compound, space group, case, theory, remark, result, experimental value
β-Sn, -, -, GGA-PBE, without LO-TO splitting, ω_max(Γ) 124 cm-1, "highest zone-centre phonon 126.6 cm⁻¹ (β-Sn, Γ5 mode, zero-pressure value of fit to pressure data, Raman spectroscopy)"
GaAl2Sb2As, I-4m2, -, PET-MAD-S 1.6 (machine-learned potential), -, formation enthalpy -0.34 eV/atom, -
MoReS4, Pmma, "sheet, 2 layers", PBE+D3(BJ), -, cleavage energy 0.60 J/m², -
MoS2, -, "two-dimensional crystal, 2L, θ = 0°, S-over-hollow registry", DFT-LDA, -, computed direct band gap 1.719 eV, -
LiMnSb, P4/nmm, -, r2SCAN+rVV10, -, atomic volume 20.6 Å³/atom, -
Ta3BN, Pnma, -, r2SCAN meta-GGA, -, ρ_calc 15.07 g/cc; formation energy with respect to competing phases 34 meV per atom; E_coh per atom 7.91 eV/atom; electronic density of states at the Fermi level N(E_F) 0.36 per eV per atom, -
K3PtAu2, Cmcm, -, r2SCAN+rVV10, -, hyperbolic window width ΔE 1.86 eV; C* value in CIELAB colour space 9; lightness in CIE L*a*b* colour space 64; a* (CIE 1976 L*a*b*) 0.00; b* 9; lowest plasma energy ħω_p over all polarisations 1.60 eV, -
InPdLi2, F-43m, -, anisotropic Eliashberg theory in PBEsol, -, T_c (aniso. Eliashberg) 0.1 K, -
Mg2Sb, Fm-3m, -, PW91, -, DOS near E_F (about ±0.2 eV) 0.666 states/eV per atom; average Fermi velocity 7.644 10⁵ m/s, -
RuFeO3F2, C2, -, r2SCAN meta-GGA, -, ρ_calc 5.24 g/cc; formation energy with respect to competing phases 84 meV per atom; E_coh per atom 4.67 eV/atom, -
LuAlSe3, Pnma, "gap: HSE06, wavelength: 589, thickness: 500", "r2SCAN+rVV10 with independent particles and HSE06's gap, at long wavelengths", -, index of refraction n(λ → ∞) at the independent-particle level 2.35; long-wavelength birefringence in the independent-particle approximation 0.070, -
Pt3Al on Re/Ru(0001) at a temperature of 200 °C, -, -, VASP (RPBE), -, minimum site-exchange energy with the second layer 1.68 eV; CO–metal stretching vibration frequency in the atop geometry 451 cm-1; ν_C–O (on-top CO) 2068 cm-1; T_des 268 K; adsorbed CO coverage 0.005 ML, -
KF, Fm-3m, -, PET-OMAD-S (machine-learned potential), -, K_0 31 GPa, "bulk modulus 30.5 GPa (rocksalt, 293 K)"
GaBAs2, R3m, -1.5% uniaxial strain along [0001], r2SCAN meta-GGA, -, computed bandgap energy 0.58 eV, -
BiCaNa, Pnma, temperature: 300, Boltzmann equation in PET-MAD (on a structure that the potential relaxed and DFT didn't), -, thermal-conductivity-weighted median phonon mean free path at 300 K from the BTE with a machine-learning interatomic potential 36.6 nm, -
B3N2P, R32, "C on the N site (site 2 of 2), sublattice concentration 1/12", PBE+D3(BJ), "doubtful: the moment doesn't fit the electron count, so bands are partly filled on this k-mesh", cell spin magnetic moment 0.556 Bohr magnetons; highest spin moment of any atom 0.124 Bohr magnetons, -
Lu2O2Se, P-3m1, -, rev-vdW-DF2, -, atomic volume 16.3 Å³/atom, -
AlLaGe, I41md, at 1 gigapascals, r2SCAN meta-GGA, -, atomic volume 23.3 Å³/atom, AlLaGe (I41md) at ambient pressure: volume 23.23 Å³/atom (diffraction)
Fe2V, I4/mmm, transition: Curie, "PBE linear response, mean field", -, mean-field T_C from linear-response exchange parameters 1735 K, -
InTeBr, P21/c, -, HSE06 hybrid DFT, -, computed smallest direct gap 2.42 eV, -
cubic TaC, -, at 2.5 gigapascals, GGA-PBEsol, without LO-TO splitting, ω_max(Γ) 573 cm-1, -
MoSi2-type Al2Os, -, -, r2SCAN+rVV10, -, total magnetic moment per atom 0.00 μB/atom, -
LiNO3, R-3c, -, SevenNet-0 (machine-learned potential), -, atomic volume 10.1 Å³/atom, -
AuCs, Pm-3m, -, GGA-PBEsol, -, atomic volume 35.7 Å³/atom, "volume 38.60 Å³/atom (293 K, diffraction)"